At the r2SCAN+rVV10 level, SrCaNiZn (R3m, No. 160) shows a ρλ product along the least favorable axis of 19.2 ×10⁻¹⁶ Ω m².

At the r2SCAN+U level, Cu2CoF6 (P-1, No. 2) shows an energy above hull (E_hull) of 87 meV atom⁻¹ and a volumetric mass density of 4.75 g/cm^3.

According to DFT-r2SCAN, YRhIn4Ga (P4/mmm) has an optical reflectivity R at 450 nm of 59 %, an optical reflectivity R at 550 nm of 60 %, an optical reflectivity R at 633 nm of 61 % and an optical reflectivity R at 650 nm of 61 %.

At the r2SCAN+rVV10 level, vacancy-ordered double perovskite cesium hexabromotellurate(IV) (at a temperature of 300 K) shows a median mean free path Λ of thermal energy carriers of 3.5 nm, a median group velocity of heat-carrying phonons of 1.3 km s⁻¹ and a τ_median of heat-conducting phonons of 3.0 ps.

At the r2SCAN+rVV10 level, LiI (Fm-3m) shows a ⟨q_Bader⟩(Li) of 0.91 e and a ⟨q_Bader⟩(I) of -0.91 e.

At the DFT-HSE06 level, P 2p3/2 core electrons in BaCuP2O7 (P-1, No. 2) shows a core-level binding energy referenced to the VBM of 130.24 eV.

At the DFT-r2SCAN level, PdAg3H (P4/mmm, No. 123) shows a formation energy per atom of -0.04 eV/atom.

At the DFT-PBEsol level, InGa4Sb5 (Imm2, No. 44) shows a formation energy per atom of -0.10 eV/atom.

According to DFT-r2SCAN, Ca3Al2N4 (C2/m) has a principal component of the electric field gradient at the aluminum site of -4.20 ×10²¹ V/m², an Al quadrupolar asymmetry parameter η_Q of 0.20, a modulus of the aluminum nuclear quadrupole coupling e²Qq/h of 14.9 MHz and a highest pure quadrupole resonance frequency of aluminum of 4.43 MHz.

According to r2SCAN+rVV10, a BaPdS2(110)/CuGaSe2(101) junction has a work of separation of 0.574 J/m^2, a minimum interfacial distance of 2.20 Å and an interface dipole of -1.30 eV.

At the DFT-r2SCAN level, PrB2O4Cl (P-1, No. 2) (at a temperature of 300 K) shows a median mean free path Λ of thermal energy carriers of 5.6 nm, a median group velocity of heat-carrying phonons of 3.4 km s⁻¹ and a τ_median of heat-conducting phonons of 2.1 ps.

According to r2SCAN+rVV10 shifted to the HSE06 gap, Ca2YGaTe5 (Cmc21, No. 36) has a refractive index in the long-wavelength limit of 2.91, an electronic dielectric constant of 8.44, an optical constant n at 589 nm of 3.25, a long-wavelength Δn of 0.188, an optical anisotropy Δn (589 nm) of 0.218 and a photon energy at which the direct absorption coefficient reaches 1 μm⁻¹ of 1.44 eV.

Measurements on NaCuO2 (C2/m) find a volume of 11.44 Å³/atom (diffraction). At the DFT-r2SCAN level, NaCuO2 (sodium cuprate(III)) (C2/m, No. 12) shows a mean atomic volume of 11.3 Å^3/atom.

According to r2SCAN+SOC, La2PdAs2 (P63/mmc, No. 194) has an electronic DOS in a window of about ±0.4 eV centered on the Fermi energy of 0.214 states/eV per atom.

According to DFT-HSE06, Cs3Ag2ZnF9 (P4/mmm, No. 123) has a calculated energy band gap of 0.00 eV.

According to TM, TlInSeI6 (I-4, No. 82) has a conduction-band effective mass of 0.55 m_0.

At the DFT-HSE06 level, Mg6GeO8 (Fm-3m, No. 225) (at 12 gigapascals) shows a calculated energy band gap of 6.70 eV.

According to PET-OMat-S (machine-learned potential), Mg5SSe4 (Immm, No. 71) has a lowest zone-centre optic mode frequency (negative when imaginary) of 86.79 cm^-1, an average κ_L at 300 K of 4.738 W/(m·K) and a direction-averaged lattice contribution to the thermal conductivity at 300 K with every element isotopically pure of 4.792 W/(m·K).

According to DFT-r2SCAN, pyrite-type platinum dinitride (at a temperature of 600 K) has a percentage ratio of third-order to harmonic forces under classical thermal sampling of 11, a percentage contribution of four-phonon processes to the scattering of heat-carrying phonons of 5 and a percentage of lattice thermal conductivity from wave-like tunnelling of 0.00.

At the DFT-r2SCAN level, the (101) Sr5Pd2In surface (I4/mcm, No. 140) (top layer half a layer of Sr, then Sr and Pd) shows a vacuum work function of 2.42 eV.

At the r2SCAN+U+rVV10 level, NbMoBr6Cl4 (P1, No. 1) shows a formation energy per atom of -0.92 eV/atom.

At the DFT-r2SCAN level, the (131) surface of Zr2TaC2 (C2/c) (ending in Ta over Zr4C4) shows a surface energy of 2.03 J/m^2.

At the r2SCAN + SOC level, electrons in La2GaN3 (C2/c) shows a Seebeck coefficient at 900 K and a carrier concentration of 1e+18 cm⁻³ of -729 μV K⁻¹, a Seebeck coefficient at 900 K and a carrier concentration of 1e+19 cm⁻³ of -531 μV K⁻¹, a Seebeck coefficient at 900 K and a carrier concentration of 1e+20 cm⁻³ of -335 μV K⁻¹ and a Seebeck coefficient at 900 K and a carrier concentration of 1e+21 cm⁻³ of -152 μV K⁻¹.

At the DFT-r2SCAN level, AgTaTeO6 (P-31c, No. 163) shows a B/G of 3.37, a longitudinal sound velocity of 4.06 km s⁻¹, a v_t of 1.87 km s⁻¹, an average sound velocity of 2.11 km s⁻¹, a Debye temperature (Θ_D) of 262 K and a minimum lattice thermal conductivity κ_min of 0.76 W/(m·K).

According to r2SCAN+rVV10, a-Ta-Hf-Al-O (cation ratio Ta:Hf:Al = 50:28:22) (remark: a learned potential made the glass) has a harmonic specific heat at 500 K of 0.378 J/(g K) and a harmonic specific heat at 600 K of 0.393 J/(g K).

At the DFT-r2SCAN level, Ti5GaSn2 (I4/mcm, No. 140) shows a compression modulus of 114 GPa.

According to DFT-r2SCAN, Sr2PdRhN2 (Pmmm, No. 47) has a bare intraband plasma frequency ħω_p of 4.74 eV, a lowest bare plasma energy over all polarisations of 1.36 eV, an energy of the lowest-lying plasmon of 11.89 eV, a solar-weighted absorptance of an optically thick sample of 49 %, a luminous transmittance of a 10 nm thick film of 66 % and a spectral width of the indefinite-permittivity range of 1.29 eV.

At the DFT-r2SCAN level, BaO2 (barium dioxide) (Pnma, No. 62) shows an elastic constant C44 of 27.3 GPa, an elastic constant C55 of 49.7 GPa and an elastic constant C66 of 35.6 GPa.

At the DFT-r2SCAN level, MgPdGa2 (Cmcm, No. 63) shows a real permittivity ε′ at 633 nm of -10 and an imaginary part of the dielectric constant at a wavelength of 633 nm of 14.

According to DFT-r2SCAN, Y2PtCu (P21/m) has a n(Y 4d) per atom summed over filled states of 2.1, an Y 4d-band center vs. E_F (occupied states) of -2.32 eV, a n(Pt 5d) per atom summed over filled states of 9.0, a Pt 5d-band center vs. E_F (occupied states) of -3.68 eV, a n(Cu 3d) per atom summed over filled states of 9.7 and a Cu 3d-band center vs. E_F (occupied states) of -3.21 eV.

At the HSE06 + SOC level, mobile holes (h⁺) in Na(CH4ON2)Cl·H2O (C2, No. 5) shows a peak τ-scaled power factor σS²/τ at 300 K of 12 ×10¹⁰ W/(m K² s), a peak τ-scaled power factor σS²/τ at 600 K of 18 ×10¹⁰ W/(m K² s) and a peak τ-scaled power factor σS²/τ at 900 K of 18 ×10¹⁰ W/(m K² s).

According to r2SCAN+rVV10, SnSiSe3 (P-31m, No. 162) has a principal component of the electric field gradient at the tin site of 0.25 ×10²¹ V/m², a Sn quadrupolar asymmetry parameter η_Q of 0.00, a principal component of the electric field gradient at the silicon site of -2.96 ×10²¹ V/m², a Si quadrupolar asymmetry parameter η_Q of 0.00, a principal component of the electric field gradient at the selenium site of 17.5 ×10²¹ V/m² and a Se quadrupolar asymmetry parameter η_Q of 0.63.